{"compound": "KCaI₃", "space_group": "R3̄c", "system": "temperature: 300", "method": "self-consistent phonons (a learned potential corrected by PBEsol, on DFT's structure as the potential relaxed it when warm)", "static ω_min in the superlattice (300 K, SCPH, PBEsol-corrected MLIP) [cm-1]": 8, "static ω_min of the cell-doubling modes (SCPH, 300 K, PBEsol-corrected potential) [cm-1]": 8, "static frequency of the lowest zone-center optical phonon at 300 K (SCPH, PBEsol-corrected potential) [cm-1]": 8, "σ^A(300 K) from SCPH with the geometry optimized by a PBEsol-corrected ML potential": 0.51, "V_atom (300 K, SCPH, PBEsol-corrected machine-learned force field) [Å^3/atom]": 43.02, "vibrational free energy at 300 K (SCPH, PBEsol-corrected ML potential) [meV atom⁻¹]": -98.5}
{"compound": "β-NaS", "system": "temperature: 300", "experiment": "NaS (R-3m): volume = 26.23 Å³/atom (diffraction)", "method": "self-consistent phonons (a learned potential corrected by PBEsol, on DFT's structure as the potential relaxed it when warm)", "static ω_min in the superlattice (300 K, SCPH, PBEsol-corrected MLIP) [cm-1]": 35, "static ω_min of the cell-doubling modes (SCPH, 300 K, PBEsol-corrected potential) [cm-1]": 35, "static frequency of the lowest zone-center optical phonon at 300 K (SCPH, PBEsol-corrected potential) [cm-1]": 57, "σ^A(300 K) from SCPH with the geometry optimized by a PBEsol-corrected ML potential": 0.32, "V_atom (300 K, SCPH, PBEsol-corrected machine-learned force field) [Å^3/atom]": 22.31, "vibrational free energy at 300 K (SCPH, PBEsol-corrected ML potential) [meV atom⁻¹]": -21.4}
{"compound": "Na2MoO4", "space_group": "Fddd", "system": "temperature: 300", "experiment": "Na2MoO4 (Fd-3m): volume = 13.50 Å³/atom (298 K, diffraction)", "method": "self-consistent phonons (a learned potential corrected by PBEsol, on DFT's structure as the potential relaxed it when warm)", "static ω_min in the superlattice (300 K, SCPH, PBEsol-corrected MLIP) [cm-1]": 12, "static ω_min of the cell-doubling modes (SCPH, 300 K, PBEsol-corrected potential) [cm-1]": 32, "static frequency of the lowest zone-center optical phonon at 300 K (SCPH, PBEsol-corrected potential) [cm-1]": 28, "static-limit frequency of the lowest optical phonon at Γ, if it is IR-active, at 300 K from SCPH with a PBEsol-corrected interatomic potential [cm-1]": 28, "SCPH anharmonicity parameter σ at 300 K with a PBEsol-corrected interatomic potential": 0.26, "V_atom (300 K, SCPH, PBEsol-corrected machine-learned force field) [Å^3/atom]": 15.56}